Simulation summary

r²SCAN+U gives MnSbO4 (Pbcn) an energy above the convex hull of 11 meV per atom, a density of 5.98 g/cm^3 and a ΔH$_f$ (incl. SOC) of -1.811 eV atom⁻¹.
r²SCAN+rVV10 predicts that C14H22O8P2S2 (P-1) has an energy above the convex hull of 136 meV per atom, a cohesive energy per atom of 4.59 eV atom⁻¹ and a density of 1.62 g/cm^3.
r²SCAN+rVV10 gives CeSe2Br2 (P-1, #2) an energy above the convex hull of 66 meV per atom, a cohesive energy per atom of 4.03 eV atom⁻¹ and a density of 4.85 g/cm^3.
r²SCAN gives Rb2TlAlO4 (I-4) an energy above the convex hull of 60 meV per atom, a cohesive energy per atom of 4.21 eV atom⁻¹, a density of 5.46 g/cm^3 and a ΔH$_f$ (incl. SOC) of -1.887 eV atom⁻¹.
r²SCAN+rVV10 predicts that orthorhombic FrZnCmS$_3$ (Cmcm, orthorhombic) has an energy above the convex hull of 0.0 meV per atom, a density of 6.19 g/cm^3, a M$_{tot}$ of 0.00 μB per formula unit and a ΔH$_f$ (incl. SOC) of -1.674 eV atom⁻¹.
r²SCAN+rVV10 predicts that monoclinic RbBaTaO$_4$ (P2$_1$/m, monoclinic) has an energy above the convex hull of 145 meV per atom, a cohesive energy per atom of 6.12 eV atom⁻¹, a density of 4.43 g/cm^3 and a ΔH$_f$ (incl. SOC) of -2.862 eV atom⁻¹.
r²SCAN+U predicts that trigonal RbLiPuCl$_6$ (P$\bar{3}$1c, trigonal) has an energy above the convex hull of 1 meV per atom and a density of 3.17 g/cm^3.
r²SCAN+U gives SrCoGe2O6 (C2/c) (remark: One compound that might be among its lowest competing phases, Co29Ge13O56 (from the Materials Project, space group R3, with 98 atoms in its primitive cell), went uncalculated, so the energy above the hull may be too low) an energy above the convex hull of 0.0 meV per atom.